Laboratory data

- AgInTe2 (chalcopyrite, I-42d, 16 atoms per cell): unit cell volume (measured) 518.8 Å³
- K3LuSi2O7 (P63/mmc, 26 atoms per cell, diffraction): unit cell volume (measured) 392.4 Å³
- LiPd2Pb (Fm-3m, 16 atoms per cell): unit cell volume (measured) 260.2 Å³
- Ca2CuO3 (Immm, 12 atoms per cell, diffraction): unit cell volume (measured) 150.7 Å³
- MnS (rock salt, Fm-3m, 8 atoms per cell, 298 K, X-ray diffraction): unit cell volume (measured) 142.5 Å³
- H6C5N3Cl (P21/c, Z = 4, 293 K, diffraction): unit cell volume (measured) 655.1 Å³
- K2ZrSi3O9 (P63/m, Z = 2, diffraction): unit cell volume (measured) 420.7 Å³
- CeO2 (fluorite, Fm-3m, Z = 4, X-ray diffraction): unit cell volume (measured) 158.3 Å³
- CuH16C4I6N4 (Ibam, Z = 4, 293 K, diffraction): unit cell volume (measured) 1871 Å³
- BaC2 (I4/mmm, 6 atoms per cell): unit cell volume (measured) 135.9 Å³
- C8H6AgN4 (P-1, 38 atoms per cell, 295 K, diffraction): unit cell volume (measured) 456.9 Å³
- Cu3As (P-3c1, Z = 6, diffraction): unit cell volume (measured) 314.7 Å³
- Tm2Ni2In (Cmmm, Z = 2, polycrystal, X-ray powder diffraction): unit cell volume (measured) 197 Å³
- MoNi4 (D1a, I4/m, Z = 2): unit cell volume (measured) 117.2 Å³
- Y3Ni (cementite Fe3C-type orthorhombic, Pnma, Z = 4, Pnma setting, powder XRD): unit cell volume (measured) 423.3 Å³
- KCd4As3 (R-3m, hexagonal axes, Z = 3, 200 K, diffraction): unit cell volume (measured) 621.8 Å³